When antifluorite potassium monoxide is calculated with DFT (PBEsol), the heat of formation is -1.06 eV/atom. As measured, it has a formation enthalpy of -361.5 kJ/mol, or -1.249 eV/atom (298 K). We ran DFT-LDA on IrPt5Ni3 (space group P31m) and found that its mean density of states in a window of roughly ±0.2 eV centred on EF is 1.861 states/eV per atom and its spin polarization near EF is -23.24 %. When a H interstitial defect in Dion–Jacobson Ta3Ba2CsO10 is calculated with r2SCAN with HSE06 band edges, the (+1/0) level relative to the valence band maximum is 3.37 eV and the (+1/0) level's depth below the conduction band minimum is 0.01 eV. We ran HSE06 hybrid DFT on potassium calcium cerium sulfide (K3CaCe2S6) (space group C2/m, #12) and found that its theoretical Eg (direct) is 0.32 eV. We ran r2SCAN meta-GGA on the Ba-Au-Sn compound BaAu6Sn2 (space group P4/mmm, #123) and found that its electronic density of states at the Fermi level N(EF) is 0.26 per eV per atom. When calcium zirconium oxide (Ca6ZrO8) (space group Fm-3m, #225) is calculated with r2SCAN meta-GGA, the electron–LO-phonon coupling constant αe is 2.64, the polaron binding energy for electrons is 195 meV, the electron effective mass including polaronic renormalisation is 1.4 m_0, the hole–LO-phonon Fröhlich coupling αh is 5.84 and the ⟨ħω_LO⟩ is 71 meV. When niobium nickel germanide (NbNiGe) (space group Pnma, #62) is calculated with r2SCAN meta-GGA, the elastic shear modulus is 78.3 GPa, the elastic modulus is 208 GPa, the ν is 0.33, the mass density is 8.78 g/cm3, the bulk modulus of elasticity is 204 GPa and the universal anisotropy index A^U is 0.52. When C12H11N3 (space group P21, #4) is calculated with r2SCAN+rVV10, the distance between the nearest hydrogen and nitrogen atoms is 1.03 Å, the distance between the nearest carbon and hydrogen atoms is 1.08 Å, the shortest N–N bond length is 1.27 Å and the distance between the nearest carbon and nitrogen atoms is 1.39 Å. We ran r2SCAN meta-GGA on a (110) slab of hafnium tungsten rhenium nitride (HfWRe2N6) (space group Amm2, #38) and found that its γ_surf is 2.41 J m⁻². When Pt3Y8Te4Se (space group R-3m, #166) is calculated with r2SCAN+rVV10, the K0 is 70 GPa. When mobile holes (h⁺) in chalcopyrite CdSiSb2 is calculated with r2SCAN+SOC (remark: The undoped crystal's own electrons and holes change the coefficient by 10 μV/K or more up to 10¹⁹ per cm³ at 900 K, and the second set's often at heavier doping and lower temperature too. Those values hang on the gap, and on giving electrons and holes the same relaxation time. r2SCAN usually makes a gap too narrow. HSE06 gives these bands a gap of 0.84 eV), the S (300 K, doping 1e+18 cm⁻³) is 307 μV/K, the S (300 K, doping 1e+19 cm⁻³) is 158 μV/K, the S (300 K, doping 1e+20 cm⁻³) is 76 μV/K and the S (300 K, doping 1e+21 cm⁻³) is 29 μV/K. When calcium cerium zirconium arsenide (Ca2CeZrAs4) (space group P2/m, #10) is calculated with r2SCAN meta-GGA, the zirconium electric field gradient (Vzz) is -1.90 ×10²¹ V/m², the Zr quadrupolar asymmetry parameter ηQ is 0.39, the abs(CQ) for Zr is 8.07 MHz and the frequency of the uppermost Zr NQR line is 2.35 MHz. When FeGeIrO6 (space group P-31c, #163) is calculated with r2SCAN+U, the abs(m_spin) on Fe (SOC) is 4.02 μ_B, the abs(m_spin) on Ir (SOC) is 0.62 μ_B and the total spin mag. moment incl. SO coupling is 3.22 μB per formula unit. We ran HSE06 hybrid DFT on calcium magnesium gallium nitride (CaMg2Ga2N4) (space group Cm, #8) and found that its theoretical Eg (direct) is 2.87 eV and its theoretical band-gap energy (incl. SOC) is 2.87 eV. We ran r2SCAN meta-GGA on Ca2Zn2P3 (space group C2/m) and found that its energy above hull (E_hull) is 14 meV per atom, its E_coh is 3.43 eV/atom and its mass density is 3.64 g/cm3. When 99Ru Mössbauer spectroscopy of Ru-Rh compound Ru4Rh5 (space group I4/mmm, #139) is calculated with r2SCAN meta-GGA, the δ(Ru) relative to metallic Ru is 0.00 mm/s, the nuclear quadrupole coupling constant of ruthenium is -0.02 mm/s, the ruthenium electric field gradient (Vzz) is -0.23 ×10²¹ V/m² and the Ru quadrupolar asymmetry parameter ηQ is 0.11. When Mg-site Tm in rock-salt magnesia is calculated with r2SCAN with HSE06 band edges (remark: further charges may be stable; 4f levels left out), the (+1/0) level relative to the valence band maximum is 6.39 eV and the (+1/0) level's depth below the conduction band minimum is 0.15 eV. We ran r2SCAN meta-GGA on GeSi2S6 (space group C2/c, #15) and found that its average Bader volume per Ge atom is 13.0 Å^3, its average Bader volume per Si atom is 5.9 Å^3 and its average Bader volume per S atom is 30.2 Å^3. When the La-Ga-Al compound La3Ga2Al9 (space group Immm, #71) is calculated with r2SCAN meta-GGA, the elastic shear modulus is 48.4 GPa, the elastic modulus is 118 GPa, the ν is 0.22, the mass density is 4.52 g/cm3, the bulk modulus of elasticity is 71.0 GPa and the universal anisotropy index A^U is 0.24. We ran r2SCAN meta-GGA on the V-Ni-Pd compound V2Ni3Pd (space group Pmm2, #25) and found that its heat of formation is -0.21 eV/atom. When orthorhombic NiMnGe is calculated with r2SCAN meta-GGA, the stiffness matrix element C11 is 168 GPa, the stiffness matrix element C12 is 96.1 GPa, the stiffness matrix element C13 is 86.3 GPa, the stiffness matrix element C22 is 146 GPa, the stiffness matrix element C23 is 84.6 GPa and the stiffness matrix element C33 is 242 GPa. We ran r2SCAN+U on sodium cobalt aluminum fluoride (NaCo2AlF8) (space group P2/m, #10) and found that its net magnetization is 0.00 μB per atom. We ran r2SCAN meta-GGA on Li2NaTaS4 (space group P-42m) (+4.5% biaxial strain in the (001) plane, other dimensions held) and found that its lowest optical-branch frequency at the BZ center (negative for an imaginary mode) is 66.84 cm-1, its ⟨ε∞⟩ is 2.488, its polarization-averaged long-wavelength refractive index is 1.577 and its ne − no is -0.071. We ran r2SCAN meta-GGA on KTaS5 (space group P21/c) and found that its theoretical widest gap in the density of states around EF is 1.787 eV and its theoretical HOMO-LUMO energy gap ΔEHL is 1.787 eV. We ran optB88-vdW on AlAsSiSe (space group P3m1, #156) (ε_[11-20] = +2%, uniaxial) and found that its lowest optical-branch frequency at the BZ center (negative for an imaginary mode) is 66.92 cm-1. When aluminum boride (Al3B8) (space group Fmmm, #69) is calculated with DFT (PBEsol), the heat of formation is 0.01 eV/atom. We ran r2SCAN meta-GGA on calcium scandium nitride (Ca2Sc2N3) (space group R-3m, #166) and found that its volume is 15.8 Å3/atom. We ran r2SCAN meta-GGA on the Mg-In-Bi compound Mg2In3Bi (space group P-1, #2) and found that its distance between the nearest magnesium and bismuth atoms is 2.96 Å, its shortest In–In bond length is 2.98 Å and its distance between the nearest magnesium and indium atoms is 3.01 Å. When iron(II) aluminate (space group Imma, #74) is calculated with r2SCAN+U, the average Bader volume per Fe atom is 8.5 Å^3, the average Bader volume per Al atom is 3.5 Å^3 and the average Bader volume per O atom is 13.0 Å^3. When K2Mn(SO4)2·2H2O (space group P-1, #2) is calculated with RPBE (remark: it relaxed far from the starting structure), the volume is 14.5 Å3/atom. As measured, it has a volume of 11.94 Å³/atom (diffraction). We ran HSE06 hybrid DFT on glassy 86.4SiO2·13.6Y2O3 (remark: a learned potential made the glass) and found that its theoretical bandgap with tail states is 5.778 eV. When a hexagonal trititanium aluminide (20-21) contact to orthorhombic ruthenium diarsenide (010) is calculated with r2SCAN+rVV10 with HSE06 band edges (remark: this method failed a lab check: a barrier's change between two metals on one substrate), the Schottky barrier Φn is -0.02 eV and the Schottky barrier Φp is 1.02 eV.